With HSE06, we obtain for Rb2K4Co2O5 (P42/mnm) a calculated least direct gap of 2.94 eV.

Calculations on stannite-type CuZn2GaSe4 with r²SCAN yield a calculated least direct gap of 1.04 eV.

With HSE06, we obtain for SrP (P-62m) a calculated least direct gap of 1.85 eV, a density of 3.48 g/cm³ and an energy above competing phases of -35 meV/atom.

Calculations on C30H8F10N4 (P-1) with r²SCAN+rVV10 yield a calculated least direct gap of 1.32 eV.

With HSE06, we obtain for Bi4CdTe7 (P-3m1) a calculated least direct gap of 0.95 eV and a calculated band gap with spin-orbit coupling of 0.07 eV.

Calculations on CsBa4Hf2Ta3O16 (P4/mmm) with HSE06 yield a calculated least direct gap of 3.24 eV.

With HSE06, we obtain for spinel MgSc2Se4 (Fd-3m) a calculated least direct gap of 2.03 eV. When MgSc2Se4 (Fd-3m) is measured, the optical gap is 2.3 eV (a weak edge, below a stronger one near 2.8 eV, at 295 K, from a Tauc plot of absorption, on a powder).

Calculations on K6MgH8 (Fm-3m) with HSE06 yield a calculated least direct gap of 3.70 eV.

Calculations on Bi2ZrO5 (Pnma) with HSE06 yield a calculated least direct gap of 2.41 eV and a calculated band gap with spin-orbit coupling of 2.01 eV.

With HSE06, we obtain for C22H12Cl2N2O (P-1) a calculated least direct gap of 2.84 eV and a calculated band gap with spin-orbit coupling of 2.84 eV.

Calculations on C8H7CoN3O2S2 (P-1) with HSE06 yield a calculated least direct gap of 3.59 eV.

Calculations on AlO(NO3) (Pnma) with HSE06 yield a calculated least direct gap of 5.07 eV.

With HSE06, we obtain for delta-cesium lead iodide (Pnma) a calculated least direct gap of 3.30 eV.

With HSE06, we obtain for Mg6CrN5 (P63/mcm) a calculated least direct gap of 2.25 eV.

Calculations on La2Al4O9 (Pbam) with r²SCAN yield a calculated least direct gap of 4.38 eV.

Calculations on SrMn7N10 (Pc) with HSE06 yield a calculated least direct gap of 0.45 eV.

With HSE06, we obtain for Zn4Se3S (I-42m) a calculated least direct gap of 2.67 eV.

Calculations on Rb2CdSnS4 (I-42m) with HSEsol yield a calculated least direct gap of 3.25 eV, a calculated band gap with spin-orbit coupling of 3.21 eV, a density of 4.11 g/cm³ and an energy above competing phases of 16 meV/atom.

Calculations on Sr2AgSb (Fm-3m) with r²SCAN+rVV10 yield a calculated least direct gap of 0.48 eV and a calculated band gap with spin-orbit coupling of 0.25 eV.

Calculations on CoU2O6 (P321) with HSE06 yield a calculated least direct gap of 3.62 eV.

Calculations on Bi3Al5S12 (Ia-3d) with HSE06 yield a calculated least direct gap of 2.88 eV, a calculated band gap with spin-orbit coupling of 2.21 eV and a calculated least direct gap with spin-orbit coupling of 2.21 eV.

Calculations on K3CoO2 (Pnma) with HSE06 yield a calculated least direct gap of 2.93 eV.

Calculations on Au5SbS4 (P-1) with r²SCAN+rVV10 yield a calculated least direct gap of 1.28 eV.

Calculations on Ac4O2Se3F2 (P-3m1) with HSE06 yield a calculated least direct gap of 3.33 eV, a calculated band gap with spin-orbit coupling of 3.09 eV and a calculated least direct gap with spin-orbit coupling of 3.14 eV.